Calculated properties

Formula; Space group; Case; Theory; Remark; Result; experiment
CaGa2O4; P21/c; Cr on Ga's site, site 4e at 0.24 0.06 0.37; r2SCAN with HSE06 band edges; -; "ZPL energy for electron capture by the +2 charge state 3.36 eV; structural relaxation energy after a defect of charge +2 captures an electron 1.30 eV; mean phonon energy ħω for electron capture at q = +2 74 meV; classical NMP barrier (e⁻ capture, initial charge state +2) 0.81 eV; Eem (radiative e⁻ capture, initial charge +2) 2.05 eV; photoluminescence linewidth at 300 K for recombination of a conduction-band electron with the defect in charge state +2 0.77 eV"; -
Mg3HgS4; P-43m; Li on Mg's site; r2SCAN with HSE06 band edges; further charges may be stable; "trap level Et − Ev (+/−) 0.88 eV; trap depth Ec − Et (+/−) 2.10 eV"; -
orthorhombic BaSr₂; Immm, No. 71; -; r2SCAN; -; "rigidity modulus 5.4 GPa; E 13.8 GPa; Poisson's ratio ν 0.28; ρ 2.87 g/cc; bulk modulus 10.3 GPa; A^U 6.1"; -
Nb2Co3Ru3; Pmmm; 99Ru Mössbauer spectrum; r2SCAN; -; average isomer shift relative to Ru metal 0.05 mm/s; -
2H-SiC; P6₃mc, No. 186; under +2.25% shear between [11-20] and [1-100]; PET-OMAD-S (machine-learned potential); -; "strain-induced change in total energy 3.038 meV/atom; τ 4.191 GPa"; -
Rb2GdGaSi4O12; C2/c; -; r2SCAN; -; "largest sphere-integrated spin magnetic moment 6.85 μ_B; energy difference E_non-AM − EAM between the most stable non-altermagnetic and altermagnetic orders 0.0 meV per magnetic atom"; -
cubic CdSc₂S₄; Fd-3m, No. 227; -; vdW-DF2; -; heat of formation -1.73 eV per atom; -
Li2O; Pnma; -; LDA; -; mean atomic volume 7.5 Å³ per atom; Li2O (Fm-3m): volume 8.18 Å³/atom (diffraction)
monoclinic Ca₂Rh₂InSn₃; Cm, No. 8; -; r2SCAN; -; "Ca 3d PDOS at EF (states/eV/Ca atom) 0.28; Rh 4d PDOS at EF (states/eV/Rh atom) 0.42; In 5s PDOS at EF (states/eV/In atom) 0.051; In 5p PDOS at EF (states/eV/In atom) 0.33; Sn 5s PDOS at EF (states/eV/Sn atom) 0.046; Sn 5p PDOS at EF (states/eV/Sn atom) 0.32"; -
monoclinic Ag₂HgGeSeS₃; Cm, No. 8; -; r2SCAN; -; magnetization M 0.00 Bohr magnetons per atom; -
rhombohedral Bi₂O₃; R3, No. 146; -; r2SCAN; -; compression modulus 20 GPa; Bi2O3 (alpha, monoclinic, P21/c): bulk modulus 85.4 GPa (powder, 300 K, high-pressure synchrotron XRD)
R-3m MoB2(10-11) on F-43m GaSb(110); -; -; r2SCAN+rVV10; this method failed a lab check: work of separation; separation work 2.11 J/m2; -